formula & space group & case & theory & result & experiment \\
\hline
TiTaAl$_2$ & I4/mmm & - & PET-OMAD-S (machine-learned potential) & stiffness matrix element C44 122.2 GPa; polycrystalline Poisson's ratio ν (Hill average) 0.267 & - \\
RbCdSb & P4/nmm & on the lattice of KCdSb & PET-OMAD-S (machine-learned potential) & stiffness matrix element C44 7.68 GPa; polycrystalline Poisson's ratio ν (Hill average) 0.324; longitudinal sound velocity v$_l$ (polycrystalline) 2.884 km s⁻¹; polycrystalline transverse sound velocity 1.470 km s⁻¹; Debye characteristic temperature from elastic data 156.1 K & - \\
TaW$_2$ & I4/mmm & - & PET-OMAD-S (machine-learned potential) & stiffness matrix element C44 99.23 GPa; polycrystalline Poisson's ratio ν (Hill average) 0.332; longitudinal sound velocity v$_l$ (polycrystalline) 4.497 km s⁻¹; polycrystalline transverse sound velocity 2.254 km s⁻¹; Debye characteristic temperature from elastic data 296.9 K & - \\
SnSi$_3$ & P-4m2 & - & PBEsol & stiffness matrix element C44 56.30 GPa; polycrystalline Poisson's ratio ν (Hill average) 0.244; H$_V$ (empirical estimate) 7.087 GPa; longitudinal sound velocity v$_l$ (polycrystalline) 6.179 km s⁻¹; polycrystalline transverse sound velocity 3.595 km s⁻¹; Debye characteristic temperature from elastic data 416.3 K & - \\
MgO & Fm-3m & - & PBEsol & stiffness matrix element C44 146.0 GPa; polycrystalline Poisson's ratio ν (Hill average) 0.187; longitudinal sound velocity v$_l$ (polycrystalline) 9.608 km s⁻¹; polycrystalline transverse sound velocity 5.963 km s⁻¹; Debye characteristic temperature from elastic data 929.8 K & C44 155 GPa (periclase, single crystal, 298 K, adiabatic), Poisson's ratio 0.182 (periclase, 298 K, isotropic average from single crystal, ultrasonic interferometry), longitudinal speed of sound 9.67 km/s (rock salt, 300 K, Hill average of single-crystal constants, ultrasonic pulse), transverse speed of sound 6.014 km/s (rock salt, 300 K, Hill average of single-crystal constants, ultrasonic pulse), Debye temperature 945 K (300 K, from elastic constants) \\
RuZr$_3$N$_4$ & I4/mmm & - & MACE-MPA-0 (machine-learned potential) & stiffness matrix element C44 84.54 GPa; polycrystalline Poisson's ratio ν (Hill average) 0.317; longitudinal sound velocity v$_l$ (polycrystalline) 6.763 km s⁻¹; polycrystalline transverse sound velocity 3.504 km s⁻¹; Debye characteristic temperature from elastic data 516.1 K & - \\
alpha-aluminum & - & - & PBEsol & stiffness matrix element C44 38.97 GPa; polycrystalline Poisson's ratio ν (Hill average) 0.317; longitudinal sound velocity v$_l$ (polycrystalline) 6.839 km s⁻¹; polycrystalline transverse sound velocity 3.544 km s⁻¹; Debye characteristic temperature from elastic data 467.0 K & C44 28.5 GPa (single crystal, 293 K, ultrasonic), Poisson's ratio 0.33 (cast), longitudinal speed of sound 6.3 km/s (mean value), transverse speed of sound 3.04 km/s (approximate), Debye temperature 428 K (compiled low-temperature limit) \\
TaRuRhAl & P4mm & - & PET-OMat-S (machine-learned potential) & stiffness matrix element C44 89.42 GPa; polycrystalline Poisson's ratio ν (Hill average) 0.349; longitudinal sound velocity v$_l$ (polycrystalline) 5.142 km s⁻¹; polycrystalline transverse sound velocity 2.478 km s⁻¹; Debye characteristic temperature from elastic data 337.6 K & - \\
cubic lutetium dihydride & - & - & PBEsol & stiffness matrix element C44 80.36 GPa; polycrystalline Poisson's ratio ν (Hill average) 0.237; longitudinal sound velocity v$_l$ (polycrystalline) 4.351 km s⁻¹; polycrystalline transverse sound velocity 2.553 km s⁻¹; Debye characteristic temperature from elastic data 388.6 K & Debye temperature 361 K \\
fluorite-type PtGa$_2$ & - & - & PBEsol & stiffness matrix element C44 29.09 GPa; intraband plasma frequency ω$_p$ (isotropic average) 8.246 eV; ρ$_{0λ}$ averaged over transport directions 8.103 10⁻¹⁶ Ω m²; polycrystalline Poisson's ratio ν (Hill average) 0.417; longitudinal sound velocity v$_l$ (polycrystalline) 3.863 km s⁻¹; polycrystalline transverse sound velocity 1.458 km s⁻¹ & - \\
Al$_2$NP & R3m & - & PBEsol & stiffness matrix element C44 48.50 GPa; polycrystalline Poisson's ratio ν (Hill average) 0.294; H$_V$ (empirical estimate) 8.129 GPa; longitudinal sound velocity v$_l$ (polycrystalline) 8.198 km s⁻¹; polycrystalline transverse sound velocity 4.427 km s⁻¹; Debye characteristic temperature from elastic data 597.1 K & - \\
RbO$_3$Cl & R3m & - & SevenNet-0 (machine-learned potential) & stiffness matrix element C44 7.30 GPa; polycrystalline Poisson's ratio ν (Hill average) 0.295; longitudinal sound velocity v$_l$ (polycrystalline) 2.992 km s⁻¹; polycrystalline transverse sound velocity 1.613 km s⁻¹; Debye characteristic temperature from elastic data 199.1 K & - \\
NiAgCu2 & I4/mmm & - & PET-OMat-S (machine-learned potential) & stiffness matrix element C44 67.41 GPa; polycrystalline Poisson's ratio ν (Hill average) 0.364; longitudinal sound velocity v$_l$ (polycrystalline) 4.562 km s⁻¹; polycrystalline transverse sound velocity 2.109 km s⁻¹; Debye characteristic temperature from elastic data 301.1 K & - \\
Li$_2$AuSn & F-43m & external pressure of 8 GPa & PBEsol & stiffness matrix element C44 63.82 GPa; polycrystalline Poisson's ratio ν (Hill average) 0.355 & - \\
defect chalcopyrite CdIn2Se4 & I-4 & - & PET-OMAD-S (machine-learned potential) & stiffness matrix element C44 23.18 GPa; highest phonon frequency at q = 0 for the cell used in the calculation 213.8 cm^-1; polycrystalline Poisson's ratio ν (Hill average) 0.262; longitudinal sound velocity v$_l$ (polycrystalline) 3.002 km s⁻¹; polycrystalline transverse sound velocity 1.704 km s⁻¹; Debye characteristic temperature from elastic data 185.3 K & - \\
TaMo & Pm-3m & - & LDA & stiffness matrix element C44 75.40 GPa; polycrystalline Poisson's ratio ν (Hill average) 0.338; longitudinal sound velocity v$_l$ (polycrystalline) 5.148 km s⁻¹; polycrystalline transverse sound velocity 2.550 km s⁻¹; Debye characteristic temperature from elastic data 338.6 K & - \\